With r²SCAN+U, we obtain for Sr5Fe3F19 (space group Cc) a first-neighbor distance r(Fe–F) of 1.89 Å and a first-neighbor distance r(Sr–F) of 2.35 Å. Calculations on Y2Ir2O7 (space group Fd-3m) (element: Ir) with PBEsol+U+V (U and V by linear response) yield a PBEsol+U+V band gap of 1.60 eV. In the lab, it shows a band gap of 0.4 eV (optical conductivity at low temperature). Calculations on Al2H4O9Si2 (space group Cc, no. 9) with r²SCAN+rVV10 yield an energy above the convex hull of 9 meV/atom, an E_coh per atom of 5.53 eV per atom and a density of 2.67 g/cm3. As measured, Al2H4O9Si2 (Cc) has a density of 2.5 g/cm³ (nacrite). With r²SCAN with HSE06 band edges, we obtain for N on O's site in Sr6Y2Al4O15 (space group C2) (site 2a at 0 0.5 0) an E_ZPL (electron capture, initial charge 0) of 3.38 eV, a Franck-Condon shift d_FC for capture of an electron by a center of charge 0 of 1.33 eV, a ⟨ħω⟩ (e⁻ capture, initial q = 0) of 60 meV, a lower-bound estimate of the Huang–Rhys parameter S for electron trapping in charge state 0 of 22.3 and an E_em (radiative e⁻ capture, initial charge 0) of 2.05 eV. With DFT-r2SCAN, we obtain for magnesium niobium oxide (MgNbO3) (space group P-1, no. 2) (spin-paired calculation) a ΔH_f of -2.86 eV per atom. With r²SCAN+U, we obtain for MgO7P2V (space group P2_1/c, no. 14) a V 3d electron count per atom (filled states) of 3.4, a V 3d-band center vs. VBM (occupied states) of -0.67 eV, a P 3p electron count per atom (filled states) of 1.0, a P 3p-band center vs. VBM (occupied states) of -7.93 eV, an O 2p electron count per atom (filled states) of 4.9 and an O 2p-band center vs. VBM (occupied states) of -5.72 eV. Calculations on the Hf3Te2(001)/rhombohedral Al2O3(11-23) interface with r²SCAN+rVV10 with HSE06 band edges (remark: this method failed a lab check: a barrier's change between two metals on one substrate) yield an n-type barrier height of 5.66 eV and a p-type barrier height of 2.53 eV. Calculations on AlCuSe4Si (space group I-4, no. 82) (absolute temperature 300 K) with DFT-r2SCAN yield a lattice thermal conductivity along the a axis within a single 100 nm grain of 2.5 W/(m K), a phonon thermal conductivity in the b direction inside one 100 nm grain of 2.5 W/(m K) and a lattice contribution to the thermal conductivity along c within one grain of size 100 nm of 3.5 W/(m K). With HSE06+D3, we obtain for cadmium zinc selenide (Cd2ZnSe3) (space group Cmc2_1, no. 36) a B (HSE06) of 61 GPa, a HSE06 shear modulus G of 19 GPa, an elastic modulus E at the HSE06 level of 51 GPa, an average sound velocity of 2.036 km s⁻¹ and a lowest shear modulus over all planes and directions of 15.6 GPa. Calculations on As4S3Y8 (space group C2/m, no. 12) with DFT-r2SCAN yield a r2SCAN electron-phonon resistivity at 300 K in the lowest-resistivity direction of 44.95 uOhm cm. With PBE0, we obtain for C2Cs2F2O6Pb3Po (space group R3m, no. 160) a magnetization M of 0.00 Bohr magnetons per atom. With DFT-HSE06, we obtain for a (100)-oriented surface of magnesium manganese gallium selenide (MgMnGa4Se8) (space group P-4, no. 81) (top layer Se, then half a layer of Se and MnGa2, from the bulk band edges) a surface ionisation energy of 7.11 eV. Calculations on Sr0.5Pb0.5ZrO3/LaSc0.25Lu0.75O3 on LaSc0.25Lu0.75O3(001) with a dielectric-dependent hybrid + spin-orbit coupling (remark: this method failed a lab check: barrier for electrons) yield an E_c(LaSc0.25Lu0.75O3) - E_c(Sr0.5Pb0.5ZrO3) of 1.518 eV. With HSE06 + spin-orbit coupling, we obtain for the InAlP (6.25% In)–GaAs heterointerface, strained to GaAs (001) an E_c(GaAs) - E_c(In0.0625Al0.9375P) of 0.259 eV, an E_v(In0.0625Al0.9375P) - E_v(GaAs) of -0.874 eV, a calculated bandgap of In0.0625Al0.9375P of 1.919 eV and a calculated bandgap of GaAs of 1.304 eV. With r²SCAN+rVV10, we obtain for a substitutional Au impurity at the Hg site (next to 1 Se and 3 Te) in Cd4Hg2Se3Te3 (space group P3m1, no. 156) (1 in every 6 substituted) (remark: doubtful: the moment doesn't fit the electron count, so bands are partly filled on this k-mesh) a net spin magnetic moment per cell of 0.556 Bohr magnetons and a highest spin magnetic moment among all atomic sites of 0.078 Bohr magnetons. Calculations on mercury cadmium oxide (HgCd5O6) (space group C2/m, no. 12) (species: O2) with DFT-r2SCAN yield a reaction energy for O2 evolution of 1.80 eV per molecule and a weight fraction released as O2 in the first step of 1.9 %. With DFT-r2SCAN, we obtain for strontium zinc oxide (SrZnO2) (space group P3_121, no. 152) a vibrational Helmholtz energy A_vib at 50 K of 49 meV/atom, a vibrational Helmholtz energy A_vib at 100 K of 46 meV/atom, a vibrational Helmholtz energy A_vib at 200 K of 32 meV/atom, a vibrational Helmholtz energy A_vib at 298 K of 9 meV/atom, a vibrational Helmholtz energy A_vib at 600 K of -102 meV/atom and a vibrational Helmholtz energy A_vib at 1000 K of -305 meV/atom. Calculations on the Mn-Ni-Rh compound MnNi2Rh (space group P4/mmm, no. 123) with DFT-r2SCAN yield an ε″ (interband, 3 eV) of 18 and an ε″ (interband, 5 eV) of 6.0. With DFT-r2SCAN, we obtain for magnesium iridium germanide (Mg2IrGe2) (space group C2/m, no. 12) a bulk elastic modulus of 92 GPa. Calculations on B8F32Ga7Y (space group I-42m, no. 121) with DFT-HSE06 yield a calculated bandgap energy of 1.54 eV. Calculations on a (010)-oriented surface of lanthanum palladium germanide (LaPdGe2) (space group Cmcm, no. 63) (top layer half a layer of La, then Pd and, on the other side, top layer half a layer of La, then Ge) with DFT-r2SCAN yield an avg. surface energy γ_s of 1.40 J m⁻² and an azimuthally averaged mean surface stress (tensile > 0) of 1.0 N/m. Calculations on Np2N3 (space group Ia-3) with DFT-r2SCAN yield a magnitude of the N spin magnetic moment with spin-orbit coupling of 0.18 Bohr magnetons and a net μ_spin (SOC) of 4.72 μB per formula unit. With LAK, we obtain for B2O6PbSn (space group R-3, no. 148) an electron effective mass of 0.52 m_e. With r²SCAN with HSE06 band edges, we obtain for La on Ta's site in Ba2LaTaO6 (space group P21/c) (in the growth that favours it most) (remark: further charges may be stable) a formation energy at the VBM for charge state 0 of 3.04 eV, a formation energy at the VBM for charge state -1 of 4.39 eV and a formation energy at the VBM for charge state -2 of 5.75 eV.